First-principles data

TaO glass (atomic ratio Ta:O = 28.6:71.4), substitutional sulfur impurity at the oxygen site, mean over sites | HSE06 (remark: this method failed its lab check; a learned potential made the glass) | (0/+2) charge transition level above the VBM: 2.34 eV | (0/+2) charge transition level below the CBM: 2.55 eV
BaPtZn3 [Cmcm, no. 63] | r2SCAN | density of states at the Fermi energy: 0.43 per eV per atom
RbUSe2 [P63/mmc, no. 194] | HSE06 | calculated bandgap energy: 0.75 eV
Ni3P2S8 [P-3m1, no. 164] | r2SCAN+rVV10 | magnetic moment per atom: 0.00 Bohr magnetons per atom
Pd9Cu2Zn [P4/mmm, no. 123] | r2SCAN | real part of the dielectric constant at a wavelength of 633 nm: -13 | imaginary dielectric function ε2(633 nm): 18
Zr6CO [P-31c, no. 163] | r2SCAN | nearest-neighbour bond length d(Zr–C): 2.28 Å | nearest-neighbour bond length d(Zr–O): 2.29 Å
Zn4P6N12S [I-43m], Mn on Zn's site, in equilibrium with the phases into which the crystal would decompose | r2SCAN with HSE06 band edges | energy of formation for net charge -1 with the electron chemical potential at the VBM: 5.50 eV
Bi2O2Se [I4/mmm, no. 139], on the r2SCAN structure | r2SCAN with independent particles and r2SCAN's gap | high-frequency dielectric constant ε∞: 10.9; vs observed: electronic permittivity 13.3 (single crystal, in the basal plane, infrared reflectivity fit)
Fddd Ag2SeO4(001) on P63/mmc WSe2(0001) | r2SCAN+rVV10 | work of separation W_sep: 0.371 J/m2 | d_min (film–substrate): 3.11 Å | interface dipole potential step ΔV: 0.681 eV
Si-I, complex formed by carbon at a substitutional site and interstitial fluorine | HSE06 | metastable (0/+1) charge transition level above the VBM: 1.01 eV | metastable (0/+1) charge transition level below the CBM: 0.13 eV | metastable (-1/0) charge transition level above the VBM: 0.71 eV | metastable (-1/0) charge transition level below the CBM: 0.43 eV
Sc4Zn3Sn [R-3m, no. 166] | r2SCAN | average volume of scandium atoms by Bader partitioning: 12.5 Å^3 | average volume of zinc atoms by Bader partitioning: 24.0 Å^3 | average volume of tin atoms by Bader partitioning: 33.4 Å^3
Ti2Hf3C3N2 [R3m], neutral H interstitial, 40-atom cell, from the pure elements | r2SCAN+SOC (remark: doubtful: it includes the strain energy of another functional's geometry) | formation enthalpy: 1.42 eV
In0.125Al0.875N/Al0.3125Ga0.6875N interface, pseudomorphic on AlN(0001) | HSE06 with spin–orbit coupling | conduction band offset Ec(second layer) − Ec(first layer): -0.215 eV | calculated Eg(first layer): 4.46 eV | calculated Eg(second layer): 3.97 eV
Gd2Si2O7 [C2/m, no. 12] | r2SCAN | upper limit of the phonon spectrum: 1122 cm^-1 | maximum longitudinal phonon frequency at the Gamma point: 1122 cm^-1 | centroid of the phonon DOS: 435 cm^-1 | Debye temperature from the mean lattice vibrational frequency: 835 K | max. phononic bandgap width: 167 cm^-1 | zero-point energy: 80.9 meV atom⁻¹
LaMg2Ni [Cmcm, no. 63] | r2SCAN | dω/dP of the highest-frequency phonon: 5.3 cm-1/GPa | Grüneisen constant of the highest-frequency vibration: 1.08 | lowest mode Grüneisen parameter γi, excluding modes below 50 cm-1: 0.4 | elastic bulk modulus: 53 GPa
Ir2PtZn6 [P6/mmm] | r2SCAN | volume: 13.7 A^3/atom